Calculated properties

Experiment gives Al (Fm-3m) at ambient pressure a linear thermal expansion coefficient of 23.6 10⁻⁶/K (wire), a Grüneisen parameter of 2.17 (293 K, from expansion), a heat capacity of 24.2 J/(mol K) (293 K) and a standard entropy of 28.3 J/(mol K) (298.15 K). PET-OMAD-S (machine-learned potential) predicts that α-Al (pressure: 6 GPa) has a linear CTE α_avg (300 K) of 14.48 ×10⁻⁶ K⁻¹, an overall Grueneisen parameter (T = 300 K) of 1.980, a constant-pressure heat capacity (Cp) at 300 K of 22.74 J/(mol K) and an entropy S at T = 298.15 K of 23.64 J/(mol K).

PET-OMAD-S (machine-learned potential) predicts that In₂SbP in P-4m2 has a linear CTE α_avg (300 K) of 5.857 ×10⁻⁶ K⁻¹, an overall Grueneisen parameter (T = 300 K) of 0.686, a constant-pressure heat capacity (Cp) at 300 K of 94.44 J/(mol K) and an entropy S at T = 298.15 K of 154.64 J/(mol K).

PBEsol gives ZrNb2B6 in R-3m a linear CTE α_avg (300 K) of 5.232 ×10⁻⁶ K⁻¹, an overall Grueneisen parameter (T = 300 K) of 1.554, a constant-pressure heat capacity (Cp) at 300 K of 146.61 J/(mol K) and an entropy S at T = 298.15 K of 111.15 J/(mol K).

PBEsol predicts that Zn₃CdTe₄ in P-43m has a linear CTE α_avg (300 K) of 7.566 ×10⁻⁶ K⁻¹, an overall Grueneisen parameter (T = 300 K) of 0.812, a constant-pressure heat capacity (Cp) at 300 K of 194.00 J/(mol K) and an entropy S at T = 298.15 K of 340.24 J/(mol K).

PBEsol predicts that HfSn₃O₈ in Immm has a linear CTE α_avg (300 K) of 3.167 ×10⁻⁶ K⁻¹, an overall Grueneisen parameter (T = 300 K) of 0.727, a constant-pressure heat capacity (Cp) at 300 K of 228.2 J/(mol K) and an entropy S at T = 298.15 K of 227.0 J/(mol K).

Measurements on CdTe (F-43m) find a linear thermal expansion coefficient of 4.9 10⁻⁶/K (300 K), a Grüneisen parameter of -0.85 (limit T to 0 K, from thermal data), a heat capacity of 50.4 J/(mol K) (300 K) and a standard entropy of 100.4 J/(mol K) (298 K). PBEsol predicts that zinc-blende CdTe has a linear CTE α_avg (300 K) of 5.445 ×10⁻⁶ K⁻¹, an overall Grueneisen parameter (T = 300 K) of 0.576, a constant-pressure heat capacity (Cp) at 300 K of 48.84 J/(mol K) and an entropy S at T = 298.15 K of 94.88 J/(mol K).

In the lab, PbMoO4 (I41/a) shows a linear thermal expansion coefficient of 18.7 10⁻⁶/K (powder, 298 to 1173 K, high-temperature X-ray diffraction), a Grüneisen parameter of 1.393 (298 K, Hill average from single-crystal elastic constants, ultrasonic pulse), a heat capacity of 119.7 J/(mol K) (298.15 K) and a standard entropy of 38.5 cal/(mol K) (single crystal, 298 K). PBEsol predicts that wulfenite (PbMoO₄) in I4₁/a has a linear CTE α_avg (300 K) of 15.75 ×10⁻⁶ K⁻¹, an overall Grueneisen parameter (T = 300 K) of 1.573, a constant-pressure heat capacity (Cp) at 300 K of 120.66 J/(mol K) and an entropy S at T = 298.15 K of 159.48 J/(mol K).

PBEsol predicts that β-LiAg in Pm-3m has a linear CTE α_avg (300 K) of 31.32 ×10⁻⁶ K⁻¹, an overall Grueneisen parameter (T = 300 K) of 1.925, a constant-pressure heat capacity (Cp) at 300 K of 47.26 J/(mol K) and an entropy S at T = 298.15 K of 67.14 J/(mol K).

In experiments on LiBr (B1, Fm-3m) at ambient pressure, the standard entropy is 74.06 J/(mol K) (298.15 K). In experiments on LiBr (Fm-3m) at ambient pressure, the Grüneisen parameter is 1.7 (298.15 K, thermodynamic) and the heat capacity is 48.91 J/(mol K) (298 K). In experiments on LiBr (NaCl type, Fm-3m) at ambient pressure, the linear thermal expansion coefficient is 50 10⁻⁶/K. PET-OMAD-S (machine-learned potential) gives rock-salt LiBr (pressure: 15 GPa) a linear CTE α_avg (300 K) of 21.49 ×10⁻⁶ K⁻¹, an overall Grueneisen parameter (T = 300 K) of 2.028, a constant-pressure heat capacity (Cp) at 300 K of 45.36 J/(mol K) and an entropy S at T = 298.15 K of 55.34 J/(mol K).

PET-OMAD-S (machine-learned potential) predicts that Y2ZnHg in Fm-3m has a linear CTE α_avg (300 K) of 14.11 ×10⁻⁶ K⁻¹, an overall Grueneisen parameter (T = 300 K) of 1.593, a constant-pressure heat capacity (Cp) at 300 K of 99.68 J/(mol K) and an entropy S at T = 298.15 K of 184.08 J/(mol K).

PET-OMAD-S (machine-learned potential) gives CsCl-type YZn a linear CTE α_avg (300 K) of 13.29 ×10⁻⁶ K⁻¹, an overall Grueneisen parameter (T = 300 K) of 1.278, a constant-pressure heat capacity (Cp) at 300 K of 49.36 J/(mol K) and an entropy S at T = 298.15 K of 84.86 J/(mol K).

PET-OMAD-S (machine-learned potential) predicts that K₂Mg₂SbP in Imma has a linear CTE α_avg (300 K) of 23.77 ×10⁻⁶ K⁻¹, an overall Grueneisen parameter (T = 300 K) of 1.219, a constant-pressure heat capacity (Cp) at 300 K of 145.02 J/(mol K) and an entropy S at T = 298.15 K of 216.48 J/(mol K).

In the lab, CdF2 (Fm-3m) shows a linear thermal expansion coefficient of 21.3 10⁻⁶/K (295 K, X-ray diffraction), a Grüneisen parameter of 2.45, a heat capacity of 66.9 J/(mol K) (298.15 K) and a standard entropy of 77 J/(mol K) (298 K). PET-OMAD-S (machine-learned potential) predicts that cubic CdF₂ has a linear CTE α_avg (300 K) of 18.01 ×10⁻⁶ K⁻¹, an overall Grueneisen parameter (T = 300 K) of 2.007, a constant-pressure heat capacity (Cp) at 300 K of 69.72 J/(mol K) and an entropy S at T = 298.15 K of 84.81 J/(mol K).

PBEsol predicts that Zr3TiN4 in Pm-3m has a linear CTE α_avg (300 K) of 6.465 ×10⁻⁶ K⁻¹, an overall Grueneisen parameter (T = 300 K) of 1.820, a constant-pressure heat capacity (Cp) at 300 K of 159.60 J/(mol K) and an entropy S at T = 298.15 K of 148.08 J/(mol K).

PBEsol predicts that Cu₄I₃Cl in P-43m has a linear CTE α_avg (300 K) of 14.37 ×10⁻⁶ K⁻¹, an overall Grueneisen parameter (T = 300 K) of 1.321, a constant-pressure heat capacity (Cp) at 300 K of 196.72 J/(mol K) and an entropy S at T = 298.15 K of 349.52 J/(mol K).

Measurements on AlP (F-43m) find a linear thermal expansion coefficient of 4.5 10⁻⁶/K (300 K), a heat capacity of 42.2 J/(mol K) (zincblende) and a standard entropy of 47.3 J/(mol K) (zincblende, 298.15 K). PBEsol gives zinc-blende AlP in F-43m a linear CTE α_avg (300 K) of 2.848 ×10⁻⁶ K⁻¹, an overall Grueneisen parameter (T = 300 K) of 0.444, a constant-pressure heat capacity (Cp) at 300 K of 41.30 J/(mol K) and an entropy S at T = 298.15 K of 42.52 J/(mol K).